| Crystal | Space group | Case | Method | Remark | Result | experiment |
|---|---|---|---|---|---|---|
| As1 Cu4 K1 S4 | P2_1 | structure from r2SCAN relaxation | DD-RSH-CAM with spin-orbit coupling | - | calculated least direct gap 2.79 eV | - |
| Be1 S4 Zn3 | P-4m2 | - | HSE06 | - | calculated least direct gap 3.88 eV | - |
| Br4 H4 In1 N1 | I4_1/a | - | HSE06 | - | calculated least direct gap 4.01 eV; calculated band gap with spin-orbit coupling 3.92 eV | - |
| Cu1 Mg1 O7 V2 | P2/c | - | r2SCAN | - | calculated least direct gap 1.43 eV | - |
| Ag2SiTe3 | P21/c | - | HSE06 | - | calculated least direct gap 1.35 eV; calculated band gap with spin-orbit coupling 1.02 eV; calculated least direct gap with spin-orbit coupling 1.33 eV | - |
| Ni3VTe2S2 | Cmm2 | - | HSE06 | - | calculated least direct gap 0.10 eV | - |
| LaAlMoO6 | P312 | - | HSE06 | - | calculated least direct gap 3.66 eV; calculated band gap with spin-orbit coupling 3.65 eV | - |
| SrCaMgSbP | Cmc21 | - | HSE06 | - | calculated least direct gap 1.50 eV; calculated band gap with spin-orbit coupling 1.36 eV; calculated least direct gap with spin-orbit coupling 1.46 eV | - |
| Mg5Tc2N8 | P1 | - | r2SCAN | - | calculated least direct gap 2.09 eV | - |
| Ca1 O5 Sn2 | P-1 | - | HSE06 | - | calculated least direct gap 3.66 eV; calculated band gap with spin-orbit coupling 3.51 eV; calculated least direct gap with spin-orbit coupling 3.66 eV | - |
| C10H20N2O6 | P2_1/c | - | HSE06 | - | calculated least direct gap 5.38 eV; calculated band gap with spin-orbit coupling 5.38 eV | - |
| Na2WO4 | Fd-3m | - | HSE06 | - | calculated least direct gap 6.76 eV | - |
| B1 Mg3 N3 | P4/mmm | - | HSE06 | - | calculated least direct gap 1.50 eV; calculated band gap with spin-orbit coupling 1.26 eV | - |
| Ba2 Ca1 O15 Sr2 Ti5 | Pm | - | HSE06 | - | calculated least direct gap 3.80 eV; calculated band gap with spin-orbit coupling 3.43 eV | - |
| C4H10NO5P | P-1 | - | HSE06 | - | calculated least direct gap 7.81 eV; calculated band gap with spin-orbit coupling 7.79 eV | - |
| monoclinic GaAlO3 | - | - | r2SCAN | - | calculated least direct gap 4.43 eV | GaAlO3 (alloy, R-3c): band gap 6.45 eV (film, XPS energy-loss onset) |
| Ba2Ca2P2S | I4/mmm | - | HSE06 | - | calculated least direct gap 1.19 eV; calculated band gap with spin-orbit coupling 1.13 eV | - |
| Ca1 Mg2 Mo1 O6 | R3 | - | HSE06 | - | calculated least direct gap 3.90 eV | - |
| Al1 Ca1 H1 Si1 | P3m1 | - | HSE06 | - | calculated least direct gap 1.69 eV | - |
| As2 Cd3 O8 | P2_1/c | - | HSE06 | - | calculated least direct gap 3.71 eV | - |
| Dy2 Mg1 S4 | Cmc2_1 | - | HSE06 | 4f levels left out | calculated least direct gap 2.63 eV | - |
| Al1 As1 O4 | P2/c | - | r2SCAN | - | calculated least direct gap 3.46 eV | - |
| Cd2 Hg1 Se1 Te2 | Cmc2_1 | - | HSE06 | - | calculated least direct gap 1.01 eV | - |
| Bi1 Lu1 O4 | P4/nbm | - | HSE06 | - | calculated least direct gap 2.36 eV; calculated band gap with spin-orbit coupling 2.37 eV; density 9.84 g/cm³; energy above competing phases 24 meV/atom | - |
| C9H14N4O4 | P21 | - | r²SCAN+rVV10 | - | calculated least direct gap 3.53 eV | - |
| F3 H2 O2 Pb1 V1 | P-1 | - | HSE06 | - | calculated least direct gap 3.49 eV; calculated band gap with spin-orbit coupling 3.41 eV | - |
| TeSe4 | Cc | - | HSE06 | - | calculated least direct gap 1.31 eV; calculated band gap with spin-orbit coupling 1.11 eV; calculated least direct gap with spin-orbit coupling 1.15 eV | TeSe4 (amorphous): optical gap 1.48 eV (film, 298 K, Tauc plot); Te0.2Se0.8 (alloy, P3121): band gap 1.53 eV (film, transmittance and reflectance) |
| Au1 Hf1 Na1 O3 | C2/m | spin-unpolarized | r2SCAN | - | calculated least direct gap 2.27 eV | - |
| Ga2 Mg1 Te4 | I-42m | - | HSE06 | - | calculated least direct gap 1.37 eV; calculated band gap with spin-orbit coupling 1.08 eV; calculated least direct gap with spin-orbit coupling 1.08 eV | - |
| Br3 O1 Ta1 | P4_2/mnm | - | HSE06 | - | calculated least direct gap 3.32 eV | - |
| BSCCO-2212 (Sr2CaBi2Cu2O8) | Ccc2 | - | HSE06 | - | calculated least direct gap 1.46 eV | - |
| In1 Nb1 O6 Sr2 | P2_1/c | - | HSE06 | - | calculated least direct gap 5.43 eV; calculated band gap with spin-orbit coupling 5.27 eV | - |